DFT-r2SCAN predicts that RuPt₃Al₄ (space group P4/mmm, #123) has a formation energy from the elements of -0.98 eV per atom. DFT-PBEsol gives Sc₂ZrNiCu₂Al₃ (space group Amm2, #38) a formation energy from the elements of -0.54 eV per atom. In the lab, MoSe2 (P63/mmc) shows a formation enthalpy of -234.2 kJ/mol, or -0.8091 eV/atom (powder, 298.15 K, fluorine-combustion calorimetry). vdW-DF-C09 gives MoSe2 (space group P-3m1) a formation energy from the elements of -0.45 eV per atom. rev-vdW-DF2 predicts that Hf₃Sc₃Ru₄Ga₂ (space group I4/mmm, #139) (remark: doubtful: it includes the strain energy of another functional's geometry) has a formation energy from the elements of -0.68 eV per atom. DFT-r2SCAN predicts that NiPu₂ZrS₅ (space group Cmc2₁, #36) has a formation energy from the elements of -1.82 eV per atom. OFR2 gives Au₃InBi₂ (space group I4/mmm, #139) a formation energy from the elements of -0.06 eV per atom. DFT-r2SCAN predicts that GaNbF₆ (space group R3̄, #148) has a formation energy from the elements of -2.94 eV per atom. rVV10 gives Pb₂VO₂(SeO₃)₂Cl (space group P2₁, #4) a formation energy from the elements of -1.48 eV per atom. Experimentally, KNbO3 (orthorhombic perovskite, Amm2) has a formation enthalpy of -1336 kJ/mol (powder, 298 K, oxide melt solution calorimetry with thermochemical cycle). RPA@r²SCAN gives rhombohedral perovskite KNbO₃ a formation energy from the elements of -2.70 eV per atom. DFT-r2SCAN gives Ca₁₃Pt₂ (space group P1̄, #2) a formation energy from the elements of -0.34 eV per atom. r²SCAN+rVV10 predicts that CsK₂Ag₃P₂ (space group R3̄m, #166) has a formation energy from the elements of -0.42 eV per atom. DFT-PBEsol predicts that La₄Cd₃Ga (space group R3̄m, #166) has a formation energy from the elements of -0.37 eV per atom.